First-principles data

| Compound | Symmetry | Case | Functional | Volume [Å³ per atom] | experimental value |
|---|---|---|---|---|---|
| MgNi2IrC | P4/mmm | - | DFT-r2SCAN | 11.8 | - |
| Cs3Pm2BiS6 | C2/m | - | r2SCAN+rVV10 | 30.3 | - |
| Co2Pd6Ni | Fmmm | +1.5% (001) biaxial strain | DFT-PBEsol | 13.5 | - |
| KS6Br | P-1 | - | r2SCAN+rVV10 | 28.5 | - |
| SnBi2Se2Te2 | R3m | -0.8% (0001) biaxial strain | optB86b-vdW | 31.0 | - |
| In3BP3As | P3m1 | - | DFT (LDA) | 22.3 | - |
| Zr6FeSe2 | P-62m | - | r2SCAN+rVV10 | 19.2 | - |
| LaCoSn6 | P4/mmm | at p = 0.5 GPa | PET-OMat-S (machine-learned potential) | 26.6 | - |
| Ba3Sc2V2As2O5 | I4/mmm | - | DFT-r2SCAN | 18.0 | - |
| RbTl2TaSe4 | I-42m | - | DFT-r2SCAN | 33.1 | - |
| CsAg2VO4 | I-42m | - | DFT-r2SCAN | 16.7 | - |
| GeVO2 | R-3m | - | DFT-r2SCAN | 11.9 | - |
| AgCr(SO4)2 | C2/m | - | r2SCAN+U | 12.5 | - |
| MnSnF6 | P-1 | - | DFT-PBEsol | 15.4 | MnSnF6 (R-3): volume = 14.93 Å³/atom (diffraction) |
| VFe3Si2 | P-3m1 | - | DFT-r2SCAN | 10.8 | - |
| ordered TaTe1.75S0.25 | Pm | +1.5% (001) biaxial strain | r2SCAN+D3(BJ) | 26.5 | - |
| Hf2Ni | C2/m | - | DFT-r2SCAN | 18.1 | Hf2Ni (I4/mcm): volume = 17.95 Å³/atom (diffraction) |
| CoPt3Pd4 | C2/m | - | DFT-PBEsol | 14.3 | - |
| Mg4Cl3FAt4 | I-42m | - | r2SCAN+rVV10+SOC | 27.5 | - |
| CsGeO6I | P312 | - | MS0 | 16.9 | - |
| Ba2Sr5Ca5 | C2/m | - | DFT-r2SCAN | 52.3 | - |
| KNpCl6 | R-3 | - | r2SCAN+rVV10 | 28.2 | - |
| barium manganese fluoride | Cmc21 | - | r2SCANh | 15.8 | volume = 16.13 Å³/atom (296 K, diffraction) |
| Mn2B | I4/mcm | -1% biaxial strain in the (100) plane | DFT-PBEsol | 8.4 | unstrained Mn2B (I4/mcm): volume = 9.29 Å³/atom (diffraction) |
| Ca3Mg2Ni2As4 | P-3m1 | - | DFT-r2SCAN | 20.9 | - |
| C17H19ClO | P-1 | - | r2SCAN+rVV10 | 9.0 | - |
| CuAl | Cm | - | DFT-r2SCAN | 13.1 | CuAl (C2/m): volume = 14.03 Å³/atom (diffraction) |
| La2AgF8 | C2/m | - | HSE12 | 17.1 | - |
| AgGa7 | Fm-3m | - | DFT-r2SCAN | 17.6 | - |
| PAt3 | R-3 | - | r2SCAN+D3(BJ) | 41.0 | - |
| Hf2GaN | P63/mmc | - | DFT-HSE06 | 15.5 | - |
| TiVCoRuAs2 | P21/m | - | DFT-r2SCAN | 13.9 | - |